PBE gives B4CaNi4 (space group P4_2/nmc) a net magnetic moment of 0.00 μB/atom.
r2SCAN predicts that ClHfN2Sm (space group P3m1) has a volume of 18.0 Å³/atom.
r2SCAN+U predicts that MnF4 (manganese(IV) fluoride) (space group C2) (element: Li) has a mean voltage of filling it with Li of 5.70 V and a capacity on filling it with Li of 100 mAh/g.
HSE06 gives BC3Lu3 (space group P4/mmm) a calculated band gap of 0.00 eV.
In the lab, HfNiSn (F-43m) shows a band gap of 0.22 eV (half-Heusler, approximate, undoped). LAK gives half-Heusler HfNiSn (space group F-43m) a calculated band gap of 0.59 eV.
HSE06 predicts that K2NaAs (space group Cmcm) has a formation energy of -0.37 eV/atom.
In the lab, Tl2WO4 (hexagonal) shows a density of 7.854 g/cm³. r2SCAN gives Tl2WO4 (thallous tungstate) (space group C2/m) a density of 7.88 g/cm³ and a cohesive energy of 5.11 eV/atom.
PBE gives the (0001) surface plane of CsS3SeTi2 (space group R-3m) a work function of 1.00 eV.
GW (G0W0@PBE) predicts that tetragonal lead titanium oxide (space group P4mm) has a calculated band gap of 3.29 eV.
r2SCAN gives defect chalcopyrite CdAl2Se4 (space group I-4) (remark: doubtful) a hole mass (harmonic mean over directions) of 0.474 m_e.
PBEsol gives NbHfCN (space group P4/mmm) a formation energy of -1.23 eV/atom.
Measurements on MnPPd5 (P4/mmm) find a saturation moment per atom of 0.5714 μB (anti-CeCoIn5-type tetragonal, powder, 2 K, isothermal magnetization). r2SCAN predicts that MnPPd5 (space group P4/mmm) has a net magnetic moment of 0.66 μB/atom.
Experimentally, ThSiO4 (I41/amd) has a = 7.143, c = 6.327 Å (thorite (zircon type), 298 K, X-ray diffraction) and a density of 6.63 g/cm³ (α, zircon type (thorite), grown from tungstate melt). r2SCAN predicts that ThSiO4 (space group I41/amd) has a lattice constant a of 7.151 Å, a lattice constant c of 6.328 Å, a density of 6.653 g/cm³, a mean distance to the nearest neighbour of 1.760 Å and a mean distance from Th to its 8 nearest neighbours of 2.421 Å.
LDA predicts that gamma-TiAl (space group P4/mmm) (at 4 GPa) has a lowest optical phonon at the zone centre (negative if imaginary) of 285.9 cm⁻¹.
As measured, NaOH (Cmcm) has a density of 2.03 g/cm³ and a cohesive energy of 999.75 kJ/mol (enthalpy of atomisation at 298 K). PBE gives NaOH (caustic soda) (space group R-3) a density of 1.55 g/cm³, an energy above competing phases of 42 meV/atom and a cohesive energy of 3.44 eV/atom.
PET-MAD-S 1.6 (machine-learned potential) predicts that KTeTl (space group Pnma) has a formation energy of -0.85 eV/atom.